Calculated properties

We ran HSE on La5Y3Sb8 [R-3m] (+0.75% biaxial strain in the (0001) plane) and found that its calculated energy band gap is 0.00 eV.
When GaNb4S8 [F-43m] is calculated with GGA-PBEsol, the length of lattice vector a is 9.921 Å. Measurements on it find a = 10.02 Å (X-ray diffraction).
When SrCuCl4 [I4/mcm, No. 140] is calculated with TM (remark: not the ground state), the total magnetic moment per atom is 0.17 μB/atom.
We ran r²SCAN on Pb6CdSTe6 [R3m] (-1.5% biaxial strain in the (0001) plane) and found that its frequency of the lowest Γ-point optical mode (negative values denote imaginary frequencies) is 21.86 cm⁻¹.
We ran r2SCAN+rVV10 on RhSbTe4 [P2/m, No. 10] and found that its electric field gradient Vzz at Rh is -1.54 ×10²¹ V/m², its asymmetry parameter of the electric field gradient at Rh is 0.43, its electric field gradient Vzz at Sb is 6.98 ×10²¹ V/m², its asymmetry parameter of the electric field gradient at Sb is 0.78, its absolute value of the nuclear quadrupole coupling constant of antimony is 91.6 MHz and its highest Sb NQR frequency is 25.1 MHz.
When In2Sn2Bi [Cmcm] is calculated with r²SCAN, the bulk modulus B is 42 GPa.
When amorphous As36Ga6Te58 is calculated with r2SCAN+rVV10 (remark: a learned potential made the glass; this method failed its lab check; its conductivities tend to be low), the Allen–Feldman thermal conductivity κAF at T = 100 K is 0.131 W/m-K, the Allen–Feldman thermal conductivity κAF at T = 150 K is 0.136 W/m-K, the Allen–Feldman thermal conductivity κAF at T = 200 K is 0.138 W/m-K, the Allen–Feldman thermal conductivity κAF at T = 250 K is 0.139 W/m-K, the Allen–Feldman thermal conductivity κAF at T = 400 K is 0.140 W/m-K and the Allen–Feldman thermal conductivity κAF at T = 500 K is 0.140 W/m-K.
When TaNiPdAu [F222, No. 22] is calculated with GGA-PBEsol, the electronic density of states near the Fermi level (within about 0.4 eV) is 0.662 states/eV per atom, the isotropic shear modulus μ (Hill approximation) is 72.53 GPa, the E_Hill is 197.0 GPa, the ΔH_mix relative to TaPd2Au (I4/mmm) and TaNi2Au (I4/mmm) is 32.43 meV/atom, the νH is 0.358 and the vL (polycrystal) is 4.607 km/s.
When BaAgSn6 [P4/mmm, No. 123] is calculated with HSEsol, the electronic density of states near the Fermi level (within about 0.2 eV) is 0.356 states/eV per atom.
When In2Al3P4Sb [R3m] (-1% biaxial strain in the (11-20) plane) is calculated with LDA, the strain-induced change in total energy is 2.151 meV/atom and the direction-averaged in-plane stress σip (positive for tension) is -1.463 GPa.
We ran r2SCAN with HSE06 band edges on Sr vacancy in SrCaSn [Pnma] (in the growth that favours it most) and found that its defect formation energy at mid-gap is 1.53 eV.
We ran vdW-DF3-opt1 on Li7O2Cl3 [I4/mmm, No. 139] and found that its frequency of the lowest Γ-point optical mode (negative values denote imaginary frequencies) is 107.8 cm⁻¹.
We ran GGA-PBEsol on SrNiCu2Ga4 [R-3m, No. 166] and found that its ΔHf is -0.30 eV atom⁻¹.
When Na2CdGeS4 [I-4, No. 82] is calculated with r2SCAN+rVV10, the hull distance is 20 meV/atom, the atomisation energy per atom is 3.42 eV atom⁻¹ and the crystal density is 3.08 g/cm³.
When La2PtZnIn [P21/m, No. 11] is calculated with r²SCAN, the nearest-neighbour Pt–Zn distance is 2.60 Å, the nearest-neighbour Zn–In distance is 2.79 Å and the nearest-neighbour La–Pt distance is 3.00 Å.
When ZrGa2 [P6/mmm] (+1.5% shear strain between [0001] and [11-20]) is calculated with GGA-PBEsol (remark: doubtful), the ⟨vF⟩ is 4.815 10⁵ m/s.
We ran DFT (r2SCAN) on TiV2O4 [Fd-3m, No. 227] (start: r²SCAN) and found that its band gap of the r2SCAN starting point for G0W0 is 0.86 eV.
We ran r²SCAN on LaAuO3 [Pbcm, No. 57] and found that its root-mean-square displacement of oxygen atoms along a at 298 K is 0.091 Å, its r.m.s. amplitude of vibration of oxygen parallel to the b axis at 298 K is 0.089 Å and its u_rms,∥c(O, 298 K) is 0.079 Å.
We ran r²SCAN on CaLa2HfO6 [P21/c, No. 14] and found that its hull distance is 0.0 meV/atom, its atomisation energy per atom is 7.02 eV atom⁻¹, its crystal density is 6.79 g/cm³ and its formation energy E_f calculated with spin–orbit coupling (SOC) is -3.684 eV atom⁻¹.
When MgZr3N [Pmmm, No. 47] is calculated with r²SCAN, the CIE L* is 79, the CIE a* is 1, the CIE b* is 4 and the chroma C* is 4.
We ran r²SCAN on Y4PtS3 [Cmmm, No. 65] and found that its imaginary part of the interband dielectric function at 0.5 eV is 47, its imaginary part of the interband dielectric function at 0.75 eV is 33, its imaginary part of the interband dielectric function at 1 eV is 21, its imaginary part of the interband dielectric function at 1.25 eV is 13, its imaginary part of the interband dielectric function at 1.5 eV is 8.4 and its imaginary part of the interband dielectric function at 2 eV is 6.8.
When In2Ta3Se6 [P-6m2, No. 187] is calculated with r2SCAN+rVV10, the mean energy of the filled selenium 4p states measured from the Fermi level is -3.60 eV.
When Y2MgPtO6 [R3] is calculated with r²SCAN, the n-type DOS effective mass is 5.3 m₀, the CB effective density of states at room temperature is 3.1e+20 per cm³, the energy separation to the next conduction band is 0.33 eV, the effective hole mass is 2.5 m₀, the hole DOS mass mdh is 5.2 m₀ and the valence-band effective DOS at room temperature is 3e+20 per cm³.
When ScInS2 [P63/mmc] (-0.5% biaxial strain in the (10-10) plane) is calculated with r2SCAN+rVV10+SOC, the me* is 0.41 m₀.